At the r²SCAN level, Ti2O3 (No. 71) shows a mass per unit volume of 4.54 g cm⁻³, an energy of cohesion of 6.74 eV/atom and a N(E_F) of 0.495 per eV per atom. When Ti2O3 (R-3c) is measured, the cohesive energy is 6.641 eV per atom (heats of formation). When Ti2O3 (trigonal, R-3c) is measured, the density is 4.6 g/cm³.

At the r²SCAN level, Ni21U2B6 (No. 225) shows a mass per unit volume of 10.04 g cm⁻³, an energy above the convex hull of competing phases of -23 meV atom⁻¹, an energy of cohesion of 5.33 eV/atom and a N(E_F) of 0.77 per eV per atom.

At the LAK level, a neutral vacant Ge site (site 2 of 6) in Ge3Si2C (No. 8) (36-atom supercell) shows a near-Fermi-level density of states (DOS, window half-width ≈ 0.4 eV) of 0.120 states/eV per atom.

At the r²SCAN level, In3Zr2Y3 (No. 193) shows a mass per unit volume of 6.21 g cm⁻³, an energy of cohesion of 4.31 eV/atom and a N(E_F) of 1.124 per eV per atom.

At the GGA-PBE level, rock-salt TlBr (Fm-3m) shows a net magnetization of 0.00 μB per atom.

At the PET-OMat-S (machine-learned potential) level, Ge2Au2Te5 (No. 164) (remark: doubtful: it includes the strain energy of another functional's geometry) shows a ΔE_f of -0.07 eV/atom.

At the r²SCAN level, Ni7Sb2 (No. 12) shows a calculated E_gap of 0.00 eV.

According to r2SCAN+D3(BJ), a two-dimensional crystal of TiS3 (No. 11) (2 layers thick) has a calculated E_gap of 0.51 eV. When bulk TiS3 (P21/m) is measured, the optical gap is 1.0 eV (rounded literature value).

According to WC, InBN2 (No. 115) has a CBM effective mass of 0.16 m0.

According to r²SCAN, Li2BaSn (Fm-3m) has an atomic volume of 25.8 A^3/atom.

At the r²SCAN level, Fe3Ge (No. 139) shows an atomic volume of 12.2 A^3/atom. As measured, Fe3Ge (P63/mmc) has a volume of 12.21 Å³/atom (diffraction).

At the HSE06, as a correction to r2SCAN+rVV10 level, the AgNbO7Se2 (100) surface (No. 63) shows a surface ionisation energy calculated with HSE06 of 5.96 eV.